| formula | space group | functional | volume per atom [Å³ per atom] | experimental value |
|---|---|---|---|---|
| Ga2La | P6/mmm | LDA | 23 | volume 23.71 Å³/atom (diffraction) |